{"formula": "titanium aluminum carbide 312 MAX phase", "xc": "DFT (r2SCAN)", "bulk modulus B [GPa]": 168, "experiment": "bulk modulus = 165 GPa (295 K)"}
{"formula": "Mn-Co compound Mn5Co", "sg": "C2/m", "xc": "DFT (r2SCAN)", "bulk modulus B [GPa]": 96}
{"formula": "Ba2FeScO5", "sg": "Cmc21", "xc": "r2SCAN+U", "bulk modulus B [GPa]": 86}
{"formula": "BaAs2P", "sg": "C2/m", "xc": "r2SCAN+rVV10", "bulk modulus B [GPa]": 44}
{"formula": "A15 niobium-tin", "xc": "PET-OMat-S (machine-learned potential)", "remark": "doubtful: the cell is unstable against strain in DFT", "bulk modulus B [GPa]": 149, "experiment": "bulk modulus = 165 GPa (A15, 35 K, adiabatic)"}
{"formula": "strontium zinc hydride (Sr2ZnH6)", "sg": "P-3m1", "xc": "DFT (PBEsol)", "bulk modulus B [GPa]": 54}
{"formula": "Lu5YN4", "sg": "R-3m", "xc": "DFT (PBEsol)", "bulk modulus B [GPa]": 109}
{"formula": "MnInO3", "sg": "P63cm", "xc": "DFT (r2SCAN)", "bulk modulus B [GPa]": 187}
{"formula": "Zn2HgCdTe3Se", "sg": "Pm", "xc": "Stillinger-Weber (force field)", "bulk modulus B [GPa]": 52}
{"formula": "MnPdTe", "sg": "F-43m", "xc": "DFT (r2SCAN)", "bulk modulus B [GPa]": 90}
{"formula": "Mg2Cu3SbO6", "sg": "R-3c", "xc": "r2SCAN+rVV10", "bulk modulus B [GPa]": 134}
{"formula": "Co-Rh-Pt compound Co3Rh2Pt2", "sg": "C2/m", "xc": "DFT (r2SCAN)", "bulk modulus B [GPa]": 223}